Simulation summary

Calculations on Co3PdPt2 (space group Amm2) (collinear AFM, moments changing sign from one (110) plane to the next) with DFT-r2SCAN yield a magnetic moment per atom of 0.00 μ_B/atom. Calculations on Cs3AmF8 (space group I4/mmm) with DFT-r2SCAN yield a local magnetic moment on Am of 3.82 Bohr magnetons. With r2SCAN+U, we obtain for PbNiCr2O8 (space group P-3m1) an in-plane (ab) electron effective mass of 1.7 mₑ and a m_e*[001] of 30 mₑ. Calculations on C18H30CoN8O10 (space group P-1) with r2SCAN+rVV10 shifted to the HSE06 gap yield an optical absorption edge at 1 μm⁻¹ (direct transitions only) of 4.33 eV, a calculated absorption threshold measured from the band-gap energy of 0.76 eV, an optical absorption edge at 10 μm⁻¹ (direct transitions only) of 4.46 eV, a 589 nm absorption coefficient due to k-conserving transitions of 0.00 per μm and a maximum theoretical PV efficiency for a 0.5-micrometer-thick absorber (direct absorption only) of 0.2 %. With WC+SOC, we obtain for Lu2PdAg (space group P4/mmm) (keeping the Y2PdAg lattice) (remark: doubtful) a mean carrier speed at the Fermi energy of 5.357 10⁵ m/s. Measurements on NaYO2 (C2/c) find a volume of 13.62 Å³/atom (diffraction). Calculations on NaYO2 (space group R-3m) with PET-OMat-S (machine-learned potential) yield an average volume per atom of 14.1 Å3/atom. With DFT-PBEsol, we obtain for In2AlGaS4 (space group C2) a polycrystalline longitudinal elastic wave velocity v_l of 2.325 km/s, a S-wave velocity of the polycrystalline material of 1.516 km/s and a θ_D from the mean sound velocity of 167.4 K. Calculations on RbBr6Cl (space group P1) with r2SCAN+rVV10 yield an E_above_hull of 59 meV per atom, a cohesion energy of 1.91 eV/atom and a ρ_calc of 3.47 g/cc. Calculations on MgZn2S3 (space group Cmc21) with DFT-r2SCAN yield a mean Mg Bader volume of 6.3 Å³, a mean Zn Bader volume of 13.2 Å³ and a mean S Bader volume of 30.3 Å³. With r2SCAN+rVV10 with HSE06 band edges, we obtain for BeAl2O4(100) covered by Pd(111) a Schottky barrier height for electrons of 5.83 eV. Calculations on HfZrGe2O8 (space group Cm) with r2SCAN+SOC yield a calculated E_g^dir of 4.622 eV. Calculations on Ce2Fe17N3 (space group R-3m) with DFT-r2SCAN yield an average QTAIM charge of Ce of 1.61 e, an average QTAIM charge of Fe of 0.08 e and an average QTAIM charge of N of -1.50 e. Calculations on RhAg3Zn4 (space group P4/mmm) with DFT-r2SCAN yield a shear modulus G of 33.6 GPa, an E of 92.1 GPa, a Poisson coefficient of 0.37, a ρ_calc of 9.56 g/cc, a bulk modulus −V(∂P/∂V) of 118 GPa and a universal anisotropic index of 7.5. Calculations on negative charge carriers (e⁻) in BaPbSi2O6 (space group Cmcm) with r2SCAN with spin–orbit coupling yield a S at carrier concentration 1e+18 cm⁻³ and T = 600 K of -694 μV/K, a S at carrier concentration 1e+19 cm⁻³ and T = 600 K of -495 μV/K, a S at carrier concentration 1e+20 cm⁻³ and T = 600 K of -297 μV/K and a S at carrier concentration 1e+21 cm⁻³ and T = 600 K of -99 μV/K. With r2SCAN with HSE06 band edges, we obtain for a V_Y center in A-type Y2O3 (at the defect's most favorable μ limit) (remark: further charges may be stable) an E_f(q = +2, E_F = E_VBM) of 2.90 eV, an E_f(q = +1, E_F = E_VBM) of 3.52 eV, an E_f(q = 0, E_F = E_VBM) of 5.01 eV, an E_f(q = -1, E_F = E_VBM) of 6.25 eV and an E_f(q = -3, E_F = E_VBM) of 9.12 eV. Calculations on K2NiF4-type Rb2MgF4 (uniaxially strained by +3% along [100]) with vdW-DF3-opt2 yield an average volume per atom of 16.5 Å3/atom. Experiment gives GaN (P63mc) a bulk modulus of 200 GPa (recommended rounded value). With DFT (LDA), we obtain for zinc blende GaN a bulk modulus B of 199 GPa. Calculations on BeIn2Si5S12 (space group P1) with DFT-HSE06 yield a calculated lowest direct bandgap of 3.59 eV. Calculations on La2CoGa8 (space group P4/mmm) (uniaxially strained by -1% along [100]) with PET-OMat-S (machine-learned potential) yield a ΔE vs. the undeformed cell of 0.691 meV per atom and a σ (uniaxial, tension positive) of -1.115 GPa. With DFT-HSE06, we obtain for SnGeSeTe (space group R3m) a calculated bandgap of 0.64 eV. Calculations on K2Si4O9 wadeite with DFT-r2SCAN yield a V_zz(K) of 3.19 ×10²¹ V/m², an EFG asymmetry (K) of 0.00, a magnitude of C_Q(K) of 4.66 MHz and a frequency of the uppermost K NQR line of 2.33 MHz. Calculations on Mg4InGa15 (space group P4/mmm) with DFT-r2SCAN yield a V_zz(In) of 4.68 ×10²¹ V/m², an EFG asymmetry (In) of 0.00, a magnitude of C_Q(In) of 87.3 MHz and a frequency of the uppermost In NQR line of 14.6 MHz. Calculations on YScAlN3 (space group Cm) with DFT-PBEsol yield a Hill shear modulus of 108.9 GPa, a VRH-averaged elastic modulus E of 268.3 GPa, a Sc2AlN3–Y2AlN3 mixing energy (C2/m endmembers as reference) of 46.30 meV per atom, an isotropic Poisson ratio (VRH) of 0.232, a polycrystalline longitudinal elastic wave velocity v_l of 8.008 km/s and a S-wave velocity of the polycrystalline material of 4.731 km/s. With DFT-r2SCAN, we obtain for Ba2Cd(PO4)2 (space group R-3m) an average volume per atom of 13.6 Å3/atom. With r2SCAN+D3(BJ), we obtain for Ca3CuN2O (space group P4/mmm) (uniaxially strained by +1% along [001]) an average volume per atom of 14.7 Å3/atom. With DFT-r2SCAN, we obtain for ZrPd9Sn2 (space group P4/mmm) a V_zz(Zr) of 0.88 ×10²¹ V/m², an EFG asymmetry (Zr) of 0.00, a magnitude of C_Q(Zr) of 3.74 MHz and a frequency of the uppermost Zr NQR line of 1.12 MHz. With DFT-r2SCAN, we obtain for one gallium and one palladium atom with their lattice sites swapped in LaPd2Ga (space group Pnma) (charge: 0) an energy required to interchange two atoms on nearby lattice sites of 0.77 eV. Calculations on LaNi2Ge (space group R-3m) with DFT-r2SCAN (remark: doubtful: the average over energy may be far from the value at the Fermi level itself, and can even change the other way) yield a density of electronic states g(E) within roughly 0.2 eV on either side of the Fermi level of 0.657 states/eV per atom. Calculations on BiSc2TeO8 (space group Cmmm) with DFT-r2SCAN yield a Bi-6s N(E_F) per eV per Bi atom of 0.29, a Bi-6p N(E_F) per eV per Bi atom of 0.011, a Sc-3d N(E_F) per eV per Sc atom of 0.035, a Te-5s N(E_F) per eV per Te atom of 0.007, a Te-5p N(E_F) per eV per Te atom of 0.001 and an O-2p N(E_F) per eV per O atom of 0.091. Calculations on LaCo4Ga (space group P6/mmm) with DFT-r2SCAN yield a Fermi-level density of states of 0.71 per eV per atom. With r2SCAN+rVV10, we obtain for CsTlNbBr6 (space group C2/c) a magnetic moment per atom of 0.11 μ_B/atom. Calculations on Ba2Pd3ZnSn4 (space group P-4m2) with DFT-r2SCAN yield an unscreened plasma frequency of 4.38 eV, a square root of the mean-square Fermi velocity of 6.16 ×10⁵ m/s, a product of resistivity and mean free path of 16.4 ×10⁻¹⁶ Ω m², a smallest principal plasma frequency of 3.10 eV, a largest principal plasma frequency of 4.90 eV and a ρ_0λ along the best axis of 13.2 ×10⁻¹⁶ Ω m².